r2SCAN meta-GGA run on hexagonal Ni2TiGe (P63/mmc) finished: V/N = 13 Å³ per atom
DFT (PBEsol) run on tetragonal Ca2CuSnN (P4/mmm) finished: V/N = 19 Å³ per atom
DFT (PBEsol) run on tetragonal Ni6SiGe (P4/mmm), ordering with P4/mmm symmetry, 67% of pairs unlike finished: V/N = 11 Å³ per atom
r²SCAN+rVV10 run on rhombohedral AlTe (R-3m), -1.5% biaxial strain parallel to (0001) finished: V/N = 31 Å³ per atom
r²SCAN+U run on NaCdPuCl6 (P-31c) finished: V/N = 28 Å³ per atom
r2SCAN meta-GGA run on TlHgRu2O8 (C2/m) finished: V/N = 16 Å³ per atom
r²SCAN+rVV10 run on CH5N3 (P212121) finished: V/N = 8 Å³ per atom
MACE-MPA-0 (machine-learned potential) run on monoclinic Ba3Au4Cu2 (C2/m) finished: V/N = 28 Å³ per atom
r2SCAN meta-GGA run on cubic KBaPb4 (F-43m) finished: V/N = 35 Å³ per atom
r2SCAN meta-GGA run on WNi4Ru (F-43m) finished: V/N = 12 Å³ per atom
r2SCAN meta-GGA run on monoclinic Ni2Zn (C2/m) finished: V/N = 11 Å³ per atom
r²SCAN+rVV10 run on monoclinic Ba6IrPd (C2/m) finished: V/N = 48 Å³ per atom
r2SCAN meta-GGA run on Y2ScZnN (P4/mmm) finished: V/N = 20 Å³ per atom
r2SCAN meta-GGA run on monoclinic Ga2IrO5 (C2/c) finished: V/N = 10 Å³ per atom
r²SCAN+rVV10 run on triclinic C21H16Cl2O (P-1) finished: V/N = 11 Å³ per atom
DFT (PBEsol) run on cubic BaSi2 (P4332), +1.2% biaxial strain parallel to (001) finished: V/N = 25 Å³ per atom; vs lab value: unstrained BaSi2 (P-3m1): volume = 25.20 Å³/atom (diffraction)
DFT (PBEsol) run on rhombohedral Na2PbHgCl6 (R3), ε_[1-100] = -0.75%, uniaxial finished: V/N = 27 Å³ per atom
MACE-MPA-0 (machine-learned potential) run on monoclinic MnFe3Ni2 (C2/m) finished: V/N = 11 Å³ per atom
r2SCAN meta-GGA run on LiAg2Cl3 (Fmmm) finished: V/N = 20 Å³ per atom
r²SCAN+rVV10 run on trigonal Cs3Ag2CaCl9 (P-3m1) finished: V/N = 28 Å³ per atom
r2SCAN meta-GGA run on La4IrCu3 (Pmm2) finished: V/N = 25 Å³ per atom
r2SCAN meta-GGA run on monoclinic KNd(SO4)2·H2O (P21/c) finished: V/N = 13 Å³ per atom
r2SCAN meta-GGA run on monoclinic HfPd2Au6 (C2/m) finished: V/N = 17 Å³ per atom
r²SCAN+rVV10 run on AlSbAs (As content 25.5%) (F-43m), configurationally random alloy finished: V/N = 27 Å³ per atom
r²SCAN+rVV10 run on monoclinic Zr2WSe7 (P21/m) finished: V/N = 22 Å³ per atom
r2SCAN meta-GGA run on rhombohedral ScAlN2 (R3m) finished: V/N = 12 Å³ per atom
r2SCAN meta-GGA run on orthorhombic Y3In3Al2 (Cmcm) finished: V/N = 24 Å³ per atom
r²SCAN+rVV10 run on tetragonal BaAuTeF (P4/nmm) finished: V/N = 24 Å³ per atom
DFT (PBEsol) run on tetragonal Ti2Co4GaAl (I-4m2) finished: V/N = 12 Å³ per atom
r²SCAN+U run on orthorhombic Pb2NpO5 (Immm) finished: V/N = 16 Å³ per atom
rev-vdW-DF2 run on trigonal Zr7Se12 (P-31m) finished: V/N = 24 Å³ per atom
r2SCAN meta-GGA run on PaNpN2Se (I4mm) finished: V/N = 19 Å³ per atom